First-principles data

DFT (r2SCAN) gives alpha-WP₂ a superconducting gap Δ of 0.037 meV, a London penetration depth λL of 79 nm, a ξ of 1800 nm, an electronic heat capacity coefficient renormalised by electron-phonon coupling of 2.3 mJ/(K² mol of formula units), a density of states at the Fermi level for both spins of 0.24 per eV per atom and an unscreened plasma frequency of 2.9 eV. In experiments on WP2 (Cmc21), the Sommerfeld coefficient is 1.5 mJ/(mol K²) (at low temperatures, by heat capacity, on single crystals).
DFT (r2SCAN) gives Nb₃Te₄ (P6₃/m, No. 176) a superconducting gap Δ of 0.62 meV, a relative variation of the superconducting energy gap Δ of 93 %, a London penetration depth λL of 160 nm, a ξ of 43 nm, an electronic heat capacity coefficient renormalised by electron-phonon coupling of 16 mJ/(K² mol of formula units) and a density of states at the Fermi level for both spins of 0.57 per eV per atom. In the lab, it shows a Sommerfeld coefficient of 18.69 mJ/(mol K²).
PBEsol + spin-orbit coupling predicts that PtSbS (P213) has a superconducting gap Δ of 0.35 meV, a relative variation of the superconducting energy gap Δ of 54 %, a London penetration depth λL of 91 nm, a ξ of 130 nm, an electronic heat capacity coefficient renormalised by electron-phonon coupling of 5.6 mJ/(K² mol of formula units) and a density of states at the Fermi level for both spins of 0.50 per eV per atom. In experiments on it, the Sommerfeld coefficient is 4.23 mJ/(mol K²) (from 2 to 4.5 K, from the heat capacity, on a polycrystal).
DFT (r2SCAN) predicts that PtBaSb (P6̄m2, No. 187) has a superconducting gap Δ of 0.28 meV, a relative variation of the superconducting energy gap Δ of 40 %, a London penetration depth λL of 59 nm, a ξ of 270 nm, an electronic heat capacity coefficient renormalised by electron-phonon coupling of 6.8 mJ/(K² mol of formula units) and a density of states at the Fermi level for both spins of 0.57 per eV per atom. As measured, it has a Sommerfeld coefficient of 6.87 mJ/(mol K²) (by heat capacity, on single crystals).
DFT (r2SCAN) predicts that orthorhombic Mo₂C has a superconducting gap Δ of 0.98 meV, a relative variation of the superconducting energy gap Δ of 29 %, a London penetration depth λL of 55 nm, a ξ of 56 nm, an electronic heat capacity coefficient renormalised by electron-phonon coupling of 6.4 mJ/(K² mol of formula units) and a density of states at the Fermi level for both spins of 0.54 per eV per atom. Experiment gives it a Sommerfeld coefficient of 3.41 mJ/(mol K²) for MoC0.5 (α-Mo2C, orthorhombic, carbon ordered, low-temperature heat capacity).
PBEsol + spin-orbit coupling predicts that Bi-IV (Cmce, No. 64) has a superconducting gap Δ of 1.6 meV, a relative variation of the superconducting energy gap Δ of 11 %, a London penetration depth λL of 88 nm, a ξ of 23 nm, an electronic heat capacity coefficient renormalised by electron-phonon coupling of 4.3 mJ/(K² mol of formula units) and a density of states at the Fermi level for both spins of 0.56 per eV per atom. Measurements on Bi (R-3m) find a Sommerfeld coefficient of 0.008 mJ/(mol K²).
DFT (r2SCAN) predicts that A15 Nb₃Sb has a superconducting gap Δ of 0.018 meV, a London penetration depth λL of 97 nm, a ξ of 3100 nm, an electronic heat capacity coefficient renormalised by electron-phonon coupling of 4.0 mJ/(K² mol of formula units), a density of states at the Fermi level for both spins of 0.31 per eV per atom and an unscreened plasma frequency of 2.4 eV. Experiment gives it a Sommerfeld coefficient of 4.4 mJ/(mol K²) (A15, heat capacity).
DFT (r2SCAN) predicts that La3Ni2B2N3 (I4/mmm) has a superconducting gap Δ of 0.21 meV, a relative variation of the superconducting energy gap Δ of 69 %, a London penetration depth λL of 57 nm, a ξ of 360 nm, an electronic heat capacity coefficient renormalised by electron-phonon coupling of 12 mJ/(K² mol of formula units) and a density of states at the Fermi level for both spins of 0.35 per eV per atom. As measured, it has a Sommerfeld coefficient of 26 mJ/(mol K²) (roughly, with some nitrogen vacancies, from the low-temperature heat capacity, on a polycrystal).
DFT (r2SCAN) gives NbO (Pm3̄m, No. 221) a superconducting gap Δ of 0.36 meV, a relative variation of the superconducting energy gap Δ of 100 %, a London penetration depth λL of 45 nm, a ξ of 240 nm, an electronic heat capacity coefficient renormalised by electron-phonon coupling of 2.5 mJ/(K² mol of formula units) and a density of states at the Fermi level for both spins of 0.34 per eV per atom. In the lab, NbO (Pm-3m) shows a Sommerfeld coefficient of 2.48 mJ/(mol K²) (ordered defect NaCl).
PBEsol + spin-orbit coupling gives alpha-Bi₂Pd a superconducting gap Δ of 0.093 meV, a London penetration depth λL of 65 nm, a ξ of 900 nm, an electronic heat capacity coefficient renormalised by electron-phonon coupling of 3.8 mJ/(K² mol of formula units), a density of states at the Fermi level for both spins of 0.36 per eV per atom and an unscreened plasma frequency of 3.7 eV. Experiment gives it a Sommerfeld coefficient of 3.6 mJ/(mol K²) (from the heat capacity, on a single crystal).
DFT (r2SCAN) gives LuNiAl (P-62m) a superconducting gap Δ of 0.045 meV, a London penetration depth λL of 53 nm, a ξ of 1500 nm, an electronic heat capacity coefficient renormalised by electron-phonon coupling of 6.2 mJ/(K² mol of formula units), a density of states at the Fermi level for both spins of 0.62 per eV per atom and an unscreened plasma frequency of 4.4 eV. Experimentally, it has a Sommerfeld coefficient of 6.39 mJ/(mol K²) (heat capacity).
DFT (r2SCAN) predicts that Ni₂LaP₂ (I4/mmm, No. 139) has a superconducting gap Δ of 0.72 meV, a relative variation of the superconducting energy gap Δ of 70 %, a London penetration depth λL of 58 nm, a ξ of 75 nm, an electronic heat capacity coefficient renormalised by electron-phonon coupling of 12 mJ/(K² mol of formula units) and a density of states at the Fermi level for both spins of 0.61 per eV per atom. As measured, Ni2LaP2 (I4/mmm) has a Sommerfeld coefficient of 7.4 mJ/(mol K²) (at low temperatures, from the heat capacity, on a polycrystal).